First-principles data

formula	symmetry	case	measured	method	remark	result
ordered W₀.₅Mo₀.₅Ge₀.₅Si₀.₅	P3m1, No. 156	-	-	PBEsol	without LO-TO splitting	ω_max(Γ) 432 cm^-1
HoRh3C	Pm-3m	-	-	r2SCAN	4f moments left out	magnetization M 0.00 μ_B/atom
Cm2Ti2O5S2	I4/mmm	-	-	r2SCAN+rVV10	-	D_calc 7.26 g/cm^3; decomposition energy (negative if stable) -30 meV per atom; cohesive energy per atom 6.65 eV per atom
Ti2HfCN2	P3m1	-	-	WC	-	electronic DOS in a window of about ±0.2 eV centered on the Fermi energy 0.351 states/eV per atom
CaScSiH	P3m1, No. 156	same cell size and shape as CaAlSiH	-	LDA	doubtful: the gap is so narrow that the bands may be crossed or inverted	calculated lowest direct bandgap 0.632 eV
Y₂Se₃	Cmcm, No. 63	-	-	HSE06	-	calculated direct band gap 1.60 eV
ThZr₃Se₆	C2/m, No. 12	-	-	r2SCAN+rVV10	-	calculated band gap 0.00 eV
Mn₉O₈Cl₂	R3̄m, No. 166	-	-	r2SCAN+U	the magnetic order is undecided	magnetization M 0.26 μ_B/atom
NaYSiO4	Pnma	-	-	r2SCAN	-	D_calc 3.69 g/cm^3; decomposition energy (negative if stable) -30 meV per atom; cohesive energy per atom 6.25 eV per atom
ordered Sc₀.₅Al₀.₅N	P3m1, No. 156	-	-	PBEsol	-	D_calc 3.396 g/cm^3; ⟨dNN⟩ 1.939 Å; lattice parameter a 3.326 Å; c lattice constant 5.102 Å; ⟨dNN⟩ (Al site, 4-fold coordination) 1.954 Å
Ti₂InC MAX phase	-	at 10 GPa	Ti2InC (P63/mmc) at ambient pressure: resistivity 20 μΩ cm (300 K)	r2SCAN	-	electron-phonon resistivity at 300 K 9.9 μΩ cm
TaNi2Ga	Fm-3m	-	-	LDA	-	electronic DOS in a window of about ±0.2 eV centered on the Fermi energy 0.526 states/eV per atom; average electron speed at the Fermi level 3.792 10⁵ m/s
beta-InSe	P63/mmc	sheet, 2 layers	-	LDA	-	cleavage energy Ecl 0.16 J m⁻²
RbLiCl2	I-42d	-	-	r2SCAN+rVV10	-	magnetization M 0.00 μ_B/atom
Th6Mn23-type Zr₆Fe₂₃	-	-	volume 13.77 Å³/atom (diffraction)	r2SCAN	-	volume 14.0 Å³ per atom
CsSrCl3	Pnma	-	-	PBE	-	D_calc 3.00 g/cm^3; decomposition energy (negative if stable) 18 meV per atom; cohesive energy per atom 3.66 eV per atom
NbWCN	Cm, No. 8	-	-	PBE	-	electronic DOS in a window of about ±0.4 eV centered on the Fermi energy 0.136 states/eV per atom
Y₂PBr₂	R3̄m, No. 166	-	-	rev-vdW-DF2	-	ΔHf -1.86 eV per atom
cubic ScN	-	at 4 GPa	ScN (Fm-3m) at ambient pressure: volume 11.46 Å³/atom (diffraction)	PBE	-	volume 11.3 Å³ per atom
CsReF₆	P1̄, No. 2	-	-	r2SCAN+rVV10	the magnetic order is undecided	maximum local magnetic moment 0.90 Bohr magnetons; magnetisation μ0M 0.17 T; ferromagnetic stabilization energy relative to the lowest competing magnetic order 1 meV per magnetic atom
ordered ZnS₀.₅Se₀.₅	P4̄m2, No. 115	+1.6% biaxial strain parallel to (110)	-	PET-OMat-S+D3(BJ) (machine-learned potential)	-	minimum optical phonon frequency ω_min at the Γ point (imaginary modes negative) 75.60 cm^-1
Li3InH	Pm-3m	-	-	PBE	-	ΔHf -0.25 eV per atom
SrB₂VO₆	R3̄, No. 148	-	-	r2SCAN	-	magnetization M 0.10 μ_B/atom
CsAgPtCl6	F-43m	-	-	LDA	-	volume 25.8 Å³ per atom
TiPdGe	Pnma, No. 62	-	-	r2SCAN	-	D_calc 8.12 g/cm^3; decomposition energy (negative if stable) -77 meV per atom; cohesive energy per atom 4.96 eV per atom; D(EF) 0.11 per eV per atom
NaMgAs	P4/nmm, No. 129	-1% biaxial strain parallel to (001)	-	GW (G0W0@PBE)	-	calculated band gap 1.92 eV
ZrSSe	P3m1, No. 156	isolated sheet, thickness of 2 layers	-	PET-OMAD-S+D3(BJ) (machine-learned potential)	-	cleavage energy Ecl 0.74 J m⁻²
calcite-type InBO₃	-	-	-	PBE0@PBE	-	calculated lowest direct bandgap 5.907 eV
Zr₃Co₄Sn	Im3̄m, No. 229	-	-	r2SCAN	-	volume 16.1 Å³ per atom
LiAgB₂H₈	P3m1, No. 156	-	-	PBE0@PBE	-	calculated lowest direct bandgap 5.768 eV
NaAlSi	P4/nmm	at 2 GPa	NaAlSi (P4/nmm) at ambient pressure: volume 21.03 Å³/atom (diffraction)	PET-OMAD-S (machine-learned potential)	-	volume 19.6 Å³ per atom
UWO₆(011̄2) surface	R3̄, No. 148	-	-	HSE06, with the vacuum from r2SCAN+rVV10	-	surface HSE06 ionization potential 9.67 eV; surface hybrid-functional (HSE06) electron affinity at the most stable facet 6.46 eV